Simulation summary

DFT (r2SCAN) predicts that Ag1 Au1 Cr2 Se4 in P-6m2 (remark: has imaginary modes) has a phonon ω_min (imaginary modes negative) of -23 1/cm and a maximum phonon wavenumber of 307 1/cm.
DFT (r2SCAN) gives La13Ga2 in P-1 a hull distance of 44 meV per atom, a cohesion energy of 3.94 eV per atom and a density ρ of 6.19 g/cm^3.
r2SCAN+U predicts that O12 Ta1 Tl2 U3 in P-1 has a magnetization M of 0.06 Bohr magnetons per atom.
r2SCAN+rVV10 predicts that Ba2 Mn1 Te3 in Pnma has a density of states effective mass for electrons of 0.57 m₀, a conduction band effective density of states N_c at room temperature of 1.1e+19 cm^-3, an energy separation to the next conduction band of the same spin of 0.07 eV, a hole effective mass m_h* of 1.6 m₀, a hole density-of-states effective mass of 1.5 m₀ and a N_V (300 K) of 4.4e+19 cm^-3.
DFT (r2SCAN) gives Sc2Rh4Ir2C in I4/mmm a ⟨q_Bader⟩(Sc) of 1.65 e, a ⟨q_Bader⟩(Rh) of -0.34 e, a ⟨q_Bader⟩(Ir) of -0.62 e and a ⟨q_Bader⟩(C) of -0.70 e.
r2SCAN and r2SCAN+rVV10 gives Ag1 Ga1 Mg1 Te3 in Cm a frequency of the highest polar LO mode of 284 1/cm.
DFT (r2SCAN) gives In3 Sn2 Sr2 in C2/m an imaginary part of the dielectric constant due to interband transitions at 3 eV of 16 and an imaginary part of the dielectric constant due to interband transitions at 5 eV of 4.1.
DFT (r2SCAN) gives LaFe2PN in Cmcm a mean atomic volume of 14.5 A^3/atom.
DFT-PBEsol gives Bi1 Ca3 N1 in P63/mmc a minimum optical phonon frequency ω_min at the Γ point (imaginary modes negative) of 50.42 1/cm.
r2SCAN+rVV10 gives Pr2Te4O11 in C2/c a formation energy from the elements of -2.01 eV per atom.
r2SCAN+rVV10 predicts that Br2 Cl4 Os1 Tl2 in C2/m has a magnetization M of 0.00 Bohr magnetons per atom.
r2SCAN with HSE06 band edges gives interstitial H in B12 Mg1 Si2 in Pnma (at the defect's most favorable μ limit) a formation energy with the Fermi level at midgap of 1.82 eV.
r2SCAN+rVV10 gives Mo2Se3S in P3m1 (at 600 K) a 50% quantile of the κ_L-weighted phonon frequency distribution of 78 1/cm and a 90% quantile of the κ_L-weighted phonon frequency distribution of 139 1/cm.
r2SCAN shifted to the HSE06 gap gives Cu1 O7 P2 Zn1 in P-1 a principal index of refraction at λ = 589 nm with vibration direction 32° from c of 1.65, a refractive index n at 51° from [010] (λ = 589 nm) of 1.77 and a refractive index n at 39° from [010] (λ = 589 nm) of 1.79.
DFT-PBEsol predicts that Ga5 In1 P6 in P3m1 has a minimum optical phonon frequency ω_min at the Γ point (imaginary modes negative) of 42.71 1/cm.
r2SCAN+rVV10 with HSE06 band edges gives Ga vacancy in LaGaTe2 in P21/m (in the growth that favours it most) a formation energy with the Fermi level at midgap of 0.27 eV.
r2SCAN+rVV10 predicts that amorphous Sn0.69Al0.31O1.845 (remark: a learned potential made the glass) has a density ρ of 5.857 g/cm^3, an elastic modulus of 148.898 GPa, a cation coordination number (mean) of 5.582, a mean bond length of 2.005 Å and a ΔE_f of -2.130 eV per atom.
DFT-PBEsol gives O4 Sr1 Y2 in Cmcm (at the lattice parameters of SrSc2O4) a computed VBM–CBM gap of 2.86 eV. As measured, unstrained O4 Sr1 Y2 (Pnma) has a band gap of 6.1 eV (vacuum-ultraviolet reflectance).
r2SCAN+rVV10 predicts that monolayer PdS2 on TiN(100) has an energy per unit area to separate the interface into unrelaxed slabs of 1.117 J/m², an interfacial spacing of 2.66 Å, a work function Φ of the contact of 2.873 eV and a vacuum-level shift ΔE_vac upon sheet adsorption of 1.523 eV.
r2SCAN+rVV10 predicts that a Pd3Te2 (010) (Cmcm)/V3Ge (110) (Pm-3n) junction has a work of interfacial separation of 3.84 J/m², a shortest interatomic distance across the interface of 2.53 Å and a contact potential difference Φ(Pd3Te2) − Φ(V3Ge) of 1.08 eV.
DFT (r2SCAN) predicts that Al8 Cu4 U1 in I4/mmm has a ⟨q_Bader⟩(U) of 1.02 e, a ⟨q_Bader⟩(Cu) of -1.36 e and a ⟨q_Bader⟩(Al) of 0.55 e.
DFT (LDA) gives RbZnP in P63/mmc an elastic tensor component C13 of 13.34 GPa, an elastic tensor component C33 of 63.61 GPa, an elastic tensor component C44 of 19.35 GPa, a Hill-averaged Poisson ratio of 0.225, a longitudinal sound velocity v_l (polycrystalline) of 4.550 km/s and a v_t (polycrystal) of 2.712 km/s.
DFT-PBEsol predicts that α-Al4SiC4 ([0001] axis strained uniaxially by +2%) has a computed VBM–CBM gap of 0.95 eV. Experimentally, unstrained Al4SiC4 (hexagonal, P63mc) has a band gap of 2.4 eV (single crystal, UV-Vis-NIR transmittance).
rev-vdW-DF2 gives L-SbOF a computed VBM–CBM gap of 2.98 eV.
DFT (r2SCAN) predicts that Ba2 P1 Pd6 Sb1 in R-3m has a computed VBM–CBM gap of 0.00 eV.
r2SCAN with HSE06 band edges gives an O vacancy in Ruddlesden-Popper Sr2HfO4 (Wyckoff position 4e at (0, 0, 0.16)) (remark: further charges may be stable; The perfect crystal gains by a distortion that a defect or a carrier set off in another calculation, so it is probably unstable at 0 K, and these numbers are for the undistorted form) a number of singly occupied orbitals in the +2 charge state of 0.00, a number of singly occupied orbitals in the +1 charge state of 1 and a number of singly occupied orbitals in the 0 charge state of 0.00.
r2SCAN shifted to the HSE06 gap gives Sr2Cu(BO3)2 in P21/c a lowest photon energy with direct absorption coefficient α_dir ≥ 1 μm⁻¹ of 4.46 eV, a computed blueshift of the absorption onset from the bandgap of 0.70 eV, a lowest photon energy with direct absorption coefficient α_dir ≥ 10 μm⁻¹ of 4.59 eV, an α_direct at λ = 589 nm of 0.00 per μm and a theoretical maximum power conversion efficiency of a 0.5 μm thick solar cell from direct absorption of 0.0 %.
hybrid DFT (HSE06) gives SrNi2V2O8·2H2O in C2/m a largest magnitude of the magnetisation integrated over one Ni-centred atomic sphere of 1.72 μB.
r2SCAN with spin–orbit coupling gives B1 H1 K2 O3 in Pnma a spin splitting ΔE_VB of 0.00 meV, a valence-band spin-splitting strength α_v of 0.00 eV Å, an energy separation of the spin-split conduction bands of 0.00 meV and a coefficient α of the linear-in-k spin splitting in the conduction band of 0.00 eV Å.
r2SCAN+rVV10 gives NbW3Te6Se2 in Pmm2 an elastic stiffness C44 of 16.0 GPa, an elastic stiffness C55 of 55.7 GPa and an elastic stiffness C66 of 17.0 GPa.
hybrid DFT (HSE06) predicts that Ti on Al's site in amorphous Al2O3 (mean over sites) (remark: this method failed its lab check; a learned potential made the glass) has a (+/0) level relative to the valence band maximum of 3.31 eV, a (+/0) level's depth below the conduction band minimum of 2.15 eV, a (0/-) level relative to the valence band maximum of 5.25 eV and a (0/-) level's depth below the conduction band minimum of 0.21 eV.
DFT (r2SCAN) gives Al3 Zn3 Zr2 in Pmmm a mean atomic volume of 16.6 A^3/atom.